Q: What does r2SCAN+rVV10 give for CaNpO4 (C2/m, no. 12)?
A: The volume is 12.6 Å³ per atom.

Q: What does r2SCAN shifted to the HSE06 gap with spin–orbit coupling give for BaBi(SeO3)2Cl (Cmc21)?
A: The onset of direct absorption at 1 per μm is 4.29 eV, the computed onset above band gap is 0.05 eV, the onset of direct absorption at 10 per μm is 4.66 eV, the direct absorption at 589 nm is 0.00 per μm and the efficiency of an ideal solar cell 0.5 μm thick by direct absorption is 0.0 %.

Q: What does DFT-HSE06 give for P substituting for As in CsZnAs (C2/m, no. 12) (1/12 substitution)?
A: The substitution energy is 0.18 eV.

Q: What does DFT-HSE06 give for Ra4YbMn3O12 (R-3m, no. 166)?
A: The computed least direct gap is 0.35 eV.

Q: What does r2SCAN+rVV10 give for PbLa2Cl8 (C2/m, no. 12)?
A: The electron density of states mass is 7.6 m_e, the effective density of conduction states at 300 K is 5.3e+20 per cm³, the distance to the next conduction band is 0.11 eV, the hole mass is 1.6 m_e, the hole density of states mass is 3.0 m_e and the effective density of valence states at 300 K is 1.3e+20 per cm³.

Task: estimate the r2SCAN shifted to the HSE06 gap result for RaCu2O2 (I41/amd).
Answer: computed onset above band gap 0.25 eV, onset of direct absorption at 10 per μm 3.76 eV, direct absorption at 589 nm 0.00 per μm and efficiency of an ideal solar cell 0.5 μm thick by direct absorption 5.6 %

Task: estimate the DFT-r2SCAN result for Sc2ZrZn (P4/mmm, no. 123) (remark: With all its spins parallel, the crystal lies 3.0 meV per spin above this order in r2SCAN, which is far less than in the model. So its spins don't follow the model, and none of these values can be relied on).
Answer: mean spins with what they induce (Zr) 0.51 μB

Q: What does DFT-r2SCAN give for BaRhGa2 (Cmcm, no. 63)?
A: The field gradient Vzz (Ga) is 8.45 ×10²¹ V/m², the field gradient's asymmetry (Ga) is 0.13, the quadrupole coupling size (Ga) is 34.9 MHz and the highest NQR line (Ga) is 17.5 MHz.

Task: estimate the r2SCAN with HSE06 band edges result for LuB2 deposited on c-BN(110) (remark: this method failed its lab check).
Answer: electron barrier 2.65 eV and hole barrier 3.13 eV

Task: estimate the DFT-r2SCAN result for PdPt2Au9 (P4/mmm, no. 123).
Answer: nearest neighbours (Au–Au) 2.87 Å, nearest neighbours (Pd–Au) 2.87 Å and nearest neighbours (Pt–Au) 2.88 Å

Q: What does DFT-r2SCAN give for B2 CaTl?
A: The colour CIELAB (L*) is 85, the colour CIELAB (a*) is 5, the colour CIELAB (b*) is 18 and the colour CIELAB (C*) is 19.

Q: What does DFT-r2SCAN give for La2CuSi (Pmmm, no. 47) (in the La2AgSi lattice)?
A: The mean distance to the nearest neighbour is 3.242 Å and the mean distance from the Cu site to its 14 nearest neighbours is 3.497 Å.

Task: estimate the DFT-r2SCAN result for Ba3Zn2Sn3 (Cmcm, no. 63).
Answer: volume 33.7 Å³ per atom

Task: estimate the r2SCAN+rVV10 result for Cs2Ni3Te4 (Fmmm).
Answer: electron effective mass 0.91 electron masses

Task: estimate the r2SCAN with spin–orbit coupling result for p-type conduction in CdSb-type ZnAs (remark: The undoped crystal's own electrons and holes change the coefficient by 10 μV/K or more up to 10¹⁸ per cm³ at 600 K and up to 10¹⁹ at 900 K, and the second set's often at heavier doping and lower temperature too. Those values hang on the gap, and on giving electrons and holes the same relaxation time. r2SCAN usually makes a gap too narrow. HSE06 gives these bands a gap of 0.90 eV).
Answer: Seebeck coefficient at 900 K (doping 1e+18 per cm³) 17 μV/K, Seebeck coefficient at 900 K (doping 1e+19 per cm³) 330 μV/K, Seebeck coefficient at 900 K (doping 1e+20 per cm³) 184 μV/K and Seebeck coefficient at 900 K (doping 1e+21 per cm³) 72 μV/K

Q: What does DFT-r2SCAN give for Ca6In5 (Immm, no. 71)?
A: The colour CIELAB (L*) is 76, the colour CIELAB (a*) is 3, the colour CIELAB (b*) is -3 and the colour CIELAB (C*) is 4.

Q: What does HSE06 with spin–orbit coupling give for Ag2HgGeTe3Se (Cm, no. 8)?
A: The undoped carriers of each sign (300 K) is 1.3e+15 per cm³, the undoped carriers of each sign (600 K) is 2.1e+17 per cm³ and the undoped carriers of each sign (900 K) is 1.9e+18 per cm³.

Task: estimate the r2SCAN on a learned potential's paths result for diffusion of interstitial Mg in Mg2CdS3 (Fdd2, no. 43) (ion charge: 2, path: the easiest).
Answer: migration barrier 0.99 eV

Task: estimate the r2SCAN shifted to the HSE06 gap result for Li2AgNp3S8 (R3m, no. 160).
Answer: refractive index at 589 nm (across c) 2.83 and refractive index at 589 nm (along c) 2.63

When Na3TeF (Pm-3m) at ambient pressure is measured, a = 4.703 Å (powder, X-ray diffraction).
Q: What does DFT-r2SCAN give for Na3TeF (Pm-3m, no. 221) (2 GPa)?
A: The lattice constant a is 4.585 Å, the density is 3.715 g/cm³, the mean distance to the nearest neighbour is 2.482 Å, the shortest distance from Te to its first shell of neighbours is 3.242 Å, the longest distance from Te to its first shell of neighbours is 3.242 Å and the change in volume is -5.235 %.

Q: What does r2SCAN and r2SCAN+rVV10 give for Al3AsSe3 (Cm, no. 8)?
A: The refractive indices for light polarised (at θ = 25° from z and φ = 0° from x) is 2.448, the refractive indices for light polarised (at θ = 65° from z and φ = 180° from x) is 2.466 and the refractive indices for light polarised (along b) is 2.475.

Q: What does r2SCAN+rVV10 give for Mg2ZnBeTe4 (Pc)?
A: The volume is 29.1 Å³ per atom.

Q: What does DFT-HSE06 give for Se on the Zn site in ordered Cd0.5Zn0.5Se (P3m1, no. 156) (remark: further charges may be stable)?
A: The transition level above valence band (+1/0) is 0.21 eV, the transition level below conduction band (+1/0) is 1.55 eV, the transition level above valence band (0/-2) is 1.55 eV and the transition level below conduction band (0/-2) is 0.21 eV.

Q: What does r2SCAN+rVV10 shifted to the HSE06 gap give for CsBeP (C2/m, no. 12)?
A: The computed onset above band gap is 0.32 eV, the onset of direct absorption at 10 per μm is 2.93 eV, the direct absorption at 589 nm is 0.00 per μm and the efficiency of an ideal solar cell 0.5 μm thick by direct absorption is 6.1 %.